Computed values

| formula | space group | system | theory | remark | result | measured |
|---|---|---|---|---|---|---|
| B1 Ir2 Os4 U2 | I4/mmm, #139 | - | DFT-r2SCAN | - | largest atomic moment 0.87 μB; magnetisation 0.09 T; size of the spin polarisation at Fermi level 63 %; lead of parallel spins over the best other order 4 meV per magnetic atom | - |
| BInN2 | I-42d | - | DFT-PBEsol | - | lowest optical phonon at the zone centre (negative if imaginary) 180.0 cm⁻¹; mean electronic relative permittivity 7.061; mean lattice thermal conductivity at 300 K 26.86 W/(m K); lattice thermal conductivity across the c axis at 300 K 29.63 W/(m K); mean lattice thermal conductivity at 300 K with a single isotope of each element 27.13 W/(m K); long-wavelength refractive index (mean over directions) 2.657 | - |
| MgGeN2 (magnesium germanium nitride) | I-42d, #122 | - | DFT-HSE06 | - | energy of formation -0.60 eV per atom | - |
| Ga2 Si1 Zr5 | I4/mcm, #140 | - | DFT-r2SCAN | - | net moment 0.43 μB per atom | - |
| CsGeF3 | R3m | - | a calculation of effective masses (r2SCAN on HSE06's structure, without spin-orbit coupling) | - | mean hole mass 1.23 mₑ; density-of-states mass of the electrons 1.40 mₑ; electron mass in the lightest direction 0.87 mₑ; electron mass in the heaviest direction 0.89 mₑ; electrons' distance to the next band at their edge 0.00 eV; density-of-states mass of the holes 1.19 mₑ | - |
| Cs3 Po1 S1 Tl1 | Pmn2_1, #31 | - | optB86b-vdW | - | energy of formation -0.92 eV per atom | - |
| Co2 Ga1 Nb3 | Fd-3m, #227 | - | DFT-r2SCAN | - | net moment 0.49 μB per atom | - |
| B1 Nb1 Ti1 | P3m1, #156 | - | DFT-r2SCAN | doubtful | Drude plasma energy (along c) 2.046 eV | - |
| Cu1 Ge1 Mg1 | P4/nmm, #129 | - | DFT-PBEsol | - | energy of formation -0.21 eV per atom | - |
| Al1 C2 Na1 O6 | C2/c, #15 | - | r2SCAN+rVV10 | - | net moment 0.00 μB per atom | - |
| CaMgZnAs2 | P-3m1 | - | DFT-r2SCAN | - | volume 22.0 Å³ per atom | - |
| Br5 Cs2 Pd1 | I4/mmm, #139 | compare: elements | RPBE | - | volume in RPBE 45.12 Å³ per atom; formation energy in RPBE -1.095 eV per atom | - |
| LuCu3Fe4O12 | Im-3 | - | r2SCAN+U | - | volume 9.9 Å³ per atom | volume 9.74 Å³/atom (300 K, diffraction) |
| NaSbF6 (sodium hexafluoroantimonate) | P312, #149 | - | DFT-r2SCAN | - | static permittivity 3.9 | - |
| Bi in +3% strained Si(001) in the presence of Br (Δμ = −0.4 eV) | - | - | VASP (PBE) | - | surface energy 0.662 J/m²; clearing potential -0.983 eV; distance to a phase boundary 0.53 eV; segregation energy -1.72 eV | - |
| Rh1 Si2 Sr1 | Cmcm, #63 | - | DFT-r2SCAN | - | volume 19.6 Å³ per atom | - |
| delafossite CuGaO2 | R-3m | at 10 GPa | DFT-PBEsol | - | bulk modulus 210 GPa | CuGaO2 (delafossite, R-3m) at ambient pressure: bulk modulus 202 GPa (powder) |
| Mn2 O4 Sr1 | Ama2, #40 | double counting: following, kelvin: 1200 | PBEsol+DMFT at 1200 K | - | magnetic ions' share of the states at the poorer edge of the gap by DMFT, taken as 0 if there is no gap or a wide band sets it 65 % | - |
| Ag7 Li1 | Fm-3m, #225 | - | GFN1-xTB (tight binding) | - | shear modulus (Hill average) 21.30 GPa; Young's modulus (Hill average) 59.42 GPa; elastic constant C11 112.3 GPa; elastic constant C12 85.38 GPa; elastic constant C44 28.93 GPa; Poisson's ratio (Hill average) 0.395 | - |
| Ba1 Sb2 Sc3 | P4/nmm, #129 | - | DFT-PBE | - | computed band gap 0.00 eV | - |
| Al1 H1 O2 | Pmn2_1, #31 | +3% (001) biaxial strain | PBE+D3(BJ) | - | computed smallest direct gap 5.167 eV | - |
| KNa2BO3 | Pmmn | - | DFT-r2SCAN | - | net moment 0.00 μB per atom | - |
| ordered PrBr1.5Cl1.5 | P-6, #174 | - | DFT-HSE06 | 4f levels left out | computed band gap 4.87 eV | - |
| Ge1 Hf5 N8 | Pm, #6 | - | DFT-PBEsol | - | lattice constant a 7.975 Å; lattice constant b 3.470 Å; lattice constant c 8.479 Å; β of the conventional cell 116.4 ° | - |
| Pt2 Se3 Tl1 | P-3m1, #164 | - | DFT-PBE | - | energy of formation -0.45 eV per atom | - |
| Ba2 Ca1 N2 | I4/mmm, #139 | - | PET-OMat-S (machine-learned potential) | without LO-TO splitting | top optical phonon 437 cm⁻¹ | - |
| Fe2VO4 (vanadium ferrite) | Fd-3m, #227 | - | DFT-r2SCAN | - | largest atomic moment 3.63 μB; magnetisation 1.10 T; size of the spin polarisation at Fermi level 100 %; lead of parallel spins over the best other order -165 meV per magnetic atom | saturation moment per atom 0.103 μB (spinel) |
| rock-salt titanium nitride | Fm-3m, #225 | - | DFT-PBEsol | - | bulk modulus 300 GPa | bulk modulus 277 GPa |
| Au1 In1 Pd2 | P-3m1, #164 | using the AuAg2In cell parameters | DFT (LDA) | - | density of states within about 0.2 eV of the Fermi level 0.505 states/eV per atom | - |
| Ac3 N1 S3 | Pmmn, #59 | - | DFT-r2SCAN | - | net moment 0.00 μB per atom | - |
| KBF4 (potassium fluoroborate) | F-43m, #216 | - | r2SCAN+rVV10 | - | density 2.17 g/cm³; energy above competing phases 131 meV/atom; cohesive energy 4.95 eV/atom | KBF4 (orthorhombic, Pnma): density 2.498 g/cm³ (293 K) |
| MgH4ZnO4 | P2/m | -1.2% biaxial strain in the (100) plane | PBE+D3(BJ) | - | static permittivity 8.4 | - |